[experimental] YB2Ru3 (P6/mmm, 6 atoms per cell, 295 K, powder X-ray diffraction): cell volume V = 78.66 Å³
[experimental] PbBrF (P4/nmm, 6 atoms per cell, diffraction): cell volume V = 132.6 Å³
[experimental] Ca3Al2Ge3O12 (garnet, Ia-3d, 160 atoms per cell, X-ray diffraction): cell volume V = 1779 Å³
[experimental] LiMnO2 (Pmmn, Z = 2, diffraction): cell volume V = 73.88 Å³
[experimental] TbNiAl (P-62m, 9 atoms per cell, polycrystal, powder X-ray diffraction): cell volume V = 164.6 Å³
[experimental] C7H8N2O4S (P-1, 44 atoms per cell, 299 K, diffraction): cell volume V = 451 Å³
[experimental] CdO2 (cubic, Pa-3, 12 atoms per cell): cell volume V = 150 Å³
[experimental] TbIr2Ge2 (P4/nmm, Z = 2): cell volume V = 175.5 Å³
[experimental] SrCu2As2 (ThCr2Si2-type tetragonal, I4/mmm, Z = 2, 300 K, powder XRD): cell volume V = 186.2 Å³
[experimental] Co2ZrSn (AlCu2Mn type, Fm-3m, 16 atoms per cell, powder): cell volume V = 242.2 Å³
[experimental] TmMnO3 (hexagonal, P63cm, 30 atoms per cell, powder, XRD Rietveld refinement): cell volume V = 364.3 Å³
[experimental] Be2BHO4 (Pbca, 64 atoms per cell, diffraction): cell volume V = 528.1 Å³
[experimental] CuSeO3 (P-1, 30 atoms per cell, diffraction): cell volume V = 396 Å³
[experimental] H3C2SO (P-1, Z = 4, 153 K, diffraction): cell volume V = 305.7 Å³
[experimental] CsDySiS4 (P212121, Z = 4, diffraction): cell volume V = 747.9 Å³
[experimental] Al (Fm-3m, 4 atoms per cell): cell volume V = 68.92 Å³